Calculations on Cs3Mg2F7 (I4/mmm) with hybrid DFT (HSE06) yield a calculated band-gap energy of 8.42 eV.
Calculations on a sheet of PbBr2 (two layers, parallel, Br over Pb) with rev-vdW-DF2 yield a calculated direct band gap of 2.715 eV.
With DFT (PBE), we obtain for Au1 Lu3 N1 (Pm-3m, cubic) a density ρ of 12.31 g/cm^3, an energy relative to competing phases of 105 meV/atom, a cohesion energy of 5.16 eV/atom and an electronic DOS g(E_F) of 1.06 per eV per atom.
Calculations on K13Fe4O17 (P-1) with r²SCAN+U yield a density ρ of 2.79 g/cm^3 and an energy relative to competing phases of 30 meV/atom.
With PBEsol+D3(BJ), we obtain for rock-salt lutetium monosulfide a near-Fermi-level density of states (DOS, window half-width ≈ 0.2 eV) of 0.389 states/eV per atom, an average Fermi velocity of 9.983 10⁵ m/s, a modulus of rigidity (Hill average) of 56.25 GPa, an isotropic Young's modulus in the Voigt–Reuss–Hill (VRH) scheme of 146.3 GPa, a second-order elastic constant C11 of 329.5 GPa and a second-order elastic constant C12 of 18.40 GPa.
With hybrid DFT (HSE06), we obtain for Br1 Cs1 F4 Pb2 (P-3m1, trigonal) a calculated band-gap energy of 4.30 eV.
Calculations on Na2 Pb5 Sn1 (P4/mmm, tetragonal) with linear response in PBEsol yield an electron-phonon coupling constant λ of 1.04.
With DFT (r2SCAN), we obtain for GdCu2Ge2 (I4/mmm) an enthalpy of formation of -0.54 eV/atom.
With DFT (PBEsol), we obtain for B1 yttrium monosulphide a bulk modulus B of 104 GPa. In the lab, YS (Fm-3m) shows a bulk modulus of 96.9 GPa (single crystal, sound velocity at 30 MHz).
With DFT (PBEsol), we obtain for hcp elemental tin a lowest optical phonon frequency at Γ (imaginary shown as negative) of 36.29 cm-1.
With r²SCAN+rVV10, we obtain for Hg4CdO5 (C2) an average volume per atom of 15.4 Å3/atom.
Calculations on O5 Sn1 Zr2 (P2_1/c, monoclinic) with DFT (r2SCAN) yield a density ρ of 5.93 g/cm^3, an energy relative to competing phases of 19 meV/atom and a cohesion energy of 6.74 eV/atom.
Calculations on indium antimonate (InSbO4) (P-42_1m, tetragonal) with r²SCAN+rVV10 yield a density ρ of 6.87 g/cm^3 and a cohesion energy of 4.58 eV/atom. When InSbO4 (monoclinic) is measured, the density is 6.89 g/cm³.
Calculations on Fe1 Si1 V1 (Pnma, orthorhombic) with DFT (r2SCAN) yield a density ρ of 6.03 g/cm^3, an energy relative to competing phases of 14 meV/atom, a cohesion energy of 5.09 eV/atom and an electronic DOS g(E_F) of 0.52 per eV per atom.
With DFT (PBEsol), we obtain for Ge1 O8 Si2 Sn1 (Immm, orthorhombic) a static relative permittivity of 14.2.
Calculations on a sheet of Ga2SeS (P3m1) (2 layers) with HSE06@PBE yield a calculated band-gap energy of 2.58 eV.